We ran r²SCAN+U on rhombohedral LaTiO<sub>3</sub> (lanthanum titanium trioxide) (space group R-3c) and found that its atomic volume is 12.5 Å³/atom. Experiment gives LaTiO3 (Pm-3m) a volume of 12.05 Å³/atom (diffraction).
When monoclinic Pb<sub>3</sub>HgTe<sub>4</sub> (space group Pm) is calculated with r2SCAN (remark: without LO-TO splitting), the highest phonon wavenumber at q = 0 (without LO–TO splitting) is 130 cm^-1.
When GdBO3 (space group C2/c) is calculated with r2SCAN, the K<sub>0</sub> is 171 GPa. As measured, GdBO3 (monoclinic pseudo-vaterite, C2/c) has a bulk modulus of 170 GPa (nanostructure, 300 K, synchrotron powder XRD in diamond anvil cell).
We ran r2SCAN on Li4PtIrO6 (space group C2) and found that its mean Bader atomic volume of lithium is 3.0 Å3, its mean Bader atomic volume of platinum is 12.2 Å3, its mean Bader atomic volume of iridium is 12.1 Å3 and its mean Bader atomic volume of oxygen is 12.4 Å3.